First-principles data

| formula | symmetry | case | functional | remark | result | expt. |
|---|---|---|---|---|---|---|
| ZnZr6N4 | Cmcm | - | r²SCAN | - | CIELAB lightness L* 78; CIELAB a* 1; CIELAB yellow-blue coordinate b* 3; CIE 1976 a,b chroma 3 | - |
| NiGaO₃ | P6₃/mmc, #194 | cell parameters taken from MnGaO₃ | HSE | - | net magnetization 0.20 Bohr magnetons per atom | - |
| CsYH₄ | P4/mbm, #127 | - | an estimate of Ce³⁺'s light (r²SCAN+U ΔSCF and a learned potential's force constants) | in a strongly distorted host | Ce(III) luminescence Stokes shift (est.) 0.45 eV; estimated FWHM of each of the two Ce³⁺ emission bands at 300 K 366 meV | - |
| Pd4Pt2Au | C2/m | - | r²SCAN | - | product of resistivity and electron mean free path along the least favourable axis 10.4 ×10⁻¹⁶ Ω m²; current spin polarisation P 12 % | - |
| PbSi5C6 | P-4m2 | - | GFN1-xTB (tight binding) | - | bulk modulus B 186 GPa | - |
| ordered Sn₀.₅Ge₀.₅Te | R3m, #160 | vacancy on the germanium sublattice (V_Ge) | r²SCAN+rVV10 with HSE06 band edges | Its formation energy is below zero at every Fermi level, so either the crystal takes up this defect in bulk, or a competing phase that would limit it isn't listed | (1−/0) defect level above the top of the valence band 0.01 eV; (1−/0) defect level below the bottom of the conduction band 0.27 eV; (2−/1−) defect level above the top of the valence band 0.03 eV; (2−/1−) defect level below the bottom of the conduction band 0.25 eV | - |
| potassium heptafluoroprotactinate(V) | C2/c, #15 | - | r²SCAN | - | mean Bader atomic volume of potassium 19.2 Å3; mean Bader atomic volume of protactinium 13.8 Å3; mean Bader atomic volume of fluorine 14.3 Å3 | - |
| EuCuSn2 | Cmcm | - | r²SCAN | - | largest spin magnetic moment in an atom-centered sphere 6.88 μB | - |
| Li3Rh2IrO6 | C2/m | - | r²SCAN shifted to the HSE06 gap | - | direct absorption onset at α = 1 μm⁻¹ 3.00 eV; theoretical optical absorption onset relative to Eg 0.04 eV; direct absorption onset at α = 10 μm⁻¹ 3.37 eV; α_direct at λ = 589 nm 0.00 per μm; ideal solar cell efficiency for a 0.5 μm thick absorber with direct absorption only 4.5 % | - |
| Rb2S5 | P212121 | - | HSE | - | theoretical lowest direct bandgap 2.80 eV; theoretical band gap with SOC 2.73 eV | - |
| Ga₂Al₂Sb₂O₉ | Pbam, #55 | - | r²SCAN | - | square root of the per-axis mean-square displacement (MSD) of Ga at 0 K 0.036 angstrom; square root of the per-axis mean-square displacement (MSD) of Al at 0 K 0.043 angstrom; square root of the per-axis mean-square displacement (MSD) of Sb at 0 K 0.033 angstrom; square root of the per-axis mean-square displacement (MSD) of O at 0 K 0.056 angstrom | - |
| MgGa₂SnN₄ | I4̄2m, #121 | calculated at 300 K | r²SCAN | - | median mean free path Λ of thermal energy carriers 320 nm; median phonon group velocity (heat-carrying modes) 4.1 km/s; median heat-carrier lifetime 70 ps | - |
| Rb₂La₂PaS₆ | C2/m, #12 | - | r²SCAN+rVV10 | - | effective mass of holes at 3° to the a-axis 30 mₑ; mh* (∥ b) 48 mₑ | - |
| ZrHTeI | R3m | - | r²SCAN+rVV10 | - | bulk modulus B 37 GPa | - |
| gallium(III) arsenide | - | substitutional oxygen impurity at the arsenic site next to a substitutional tin impurity at the gallium site (O_As–Sn_Ga) | HSE | shallow levels aren't counted | highest stable q 2 e; lowest stable net charge 0 e | - |
| Sc5P4S | I4/m | - | r²SCAN | - | R(450 nm) 38 %; R(550 nm) 38 %; R(633 nm) 36 %; R(650 nm) 36 % | - |
| SrCuIn2 | Cmcm | - | r²SCAN | - | Fermi-level density of states 0.37 per eV per atom | - |
| SrPd4O8 | R-3m | - | r²SCAN | - | average volume per atom 15.1 A^3/atom | - |
| CoGa(BO3)2 | R-3 | at 600 K | r²SCAN+U | - | κL along a 14 W/(m·K); lattice thermal conductivity along the b axis 14 W/(m·K); c-axis phonon thermal conductivity kph 12 W/(m·K) | - |
| BaCu(SeO₃)₂ | C2/c, #15 | - | r²SCAN | - | theoretical electronic band gap 1.82 eV | - |
| CaTi2SnO6 | Pmn21 | - | r²SCAN | - | mass per unit volume 4.87 g/cm^3; energy relative to competing phases 95 meV atom⁻¹; cohesive energy (E_coh) 6.07 eV atom⁻¹ | - |
| Li13P4N10Br3 | Fm-3m | - | r²SCAN shifted to the HSE06 gap | - | direct absorption onset at α = 10 μm⁻¹ 6.75 eV; α_direct at λ = 589 nm 0.00 per μm; ideal solar cell efficiency for a 0.5 μm thick absorber with direct absorption only 0.0 % | - |
| Ti₃C₂Ge MAX phase | - | +1.6% biaxial strain parallel to (0001), zero out-of-plane strain | r²SCAN | - | resistivity ρ at 300 K 19.0 uOhm cm | unstrained Ti3C2Ge (P63/mmc): resistivity 26 μΩ cm (295 K) |
| Sc₃IrIn₃Ge₂ | P6̄2m, #189 | - | r²SCAN | - | imaginary part of the interband dielectric function at 0.5 eV 7.8; imaginary part of the interband dielectric function at 0.75 eV 6.0; imaginary part of the interband dielectric function at 1 eV 12; imaginary part of the interband dielectric function at 1.25 eV 19; imaginary part of the interband dielectric function at 1.5 eV 19; imaginary part of the interband dielectric function at 2 eV 21 | - |
| Al–Si–O glass (20.6 at.% Al, 16.2 at.% Si and 63.2 at.% O) | - | - | r²SCAN+rVV10 | a learned potential made the glass | cv (harmonic, 500 K) 0.994 kJ/(kg K); cv (harmonic, 600 K) 1.05 kJ/(kg K) | - |
| RbTlS₅ | Cm, #8 | - | r²SCAN+rVV10 shifted to the HSE06 gap | - | refractive index n for 589 nm light polarised at 32° to the c axis 2.28; b-axis refractive index at 589 nm 2.67; n (λ = 589 nm, E at 13° to a) 2.70 | - |
| Fe6BSi2 | P31m | neutral Fe vacancy (14-fold site), 27-atom cell | r²SCAN | - | DOS within ~0.4 eV of EF 0.457 states/eV per atom; spin polarization near the Fermi level -55.28 %; total spin magnetic moment of the cell 37.99 μB; maximum spin magnetic moment on a single atom 2.526 μB | - |
| CdSeTe (Te content 31.25%)/CdSeTe (Te content 50%) interface, (001) orientation, at the in-plane lattice constant of CdSe₀.₆₈₇₅Te₀.₃₁₂₅ | - | - | HSE06 + SOC | - | conduction band offset (CdSe₀.₅Te₀.₅ relative to CdSe₀.₆₈₇₅Te₀.₃₁₂₅) 0.149 eV; valence band offset (CdSe₀.₆₈₇₅Te₀.₃₁₂₅ relative to CdSe₀.₅Te₀.₅) -0.127 eV; theoretical Eg(CdSe₀.₆₈₇₅Te₀.₃₁₂₅) 1.145 eV; theoretical Eg(CdSe₀.₅Te₀.₅) 1.166 eV | - |
| monoclinic hafnium dioxide | P2₁/c, #14 | substitutional carbon impurity at the oxygen site (C_O) | HSE | - | metastable (4+/5+) defect level above the top of the valence band 1.36 eV; metastable (4+/5+) defect level below the bottom of the conduction band 4.32 eV; metastable (2+/3+) defect level above the top of the valence band 2.95 eV; metastable (2+/3+) defect level below the bottom of the conduction band 2.74 eV; metastable (1+/2+) defect level above the top of the valence band 2.79 eV; metastable (1+/2+) defect level below the bottom of the conduction band 2.90 eV | - |
| CaCoTeO₆ | C2, #5 | - | HSE | - | highest Co on-site moment magnitude within atom-centered spheres 0.92 μB | - |
| C₁₀H₁₂Cl₂AgN₄O₂ | P1̄, #2 | external pressure of 6 GPa | SOGGA | doubtful: the average over energy may be far from the value at the Fermi level itself, and can even change the other way | DOS within ~0.4 eV of EF 0.086 states/eV per atom | - |
| lithium hexafluoroarsenate(V) | R3̄, #148 | - | r²SCAN | - | bulk modulus B 22 GPa | - |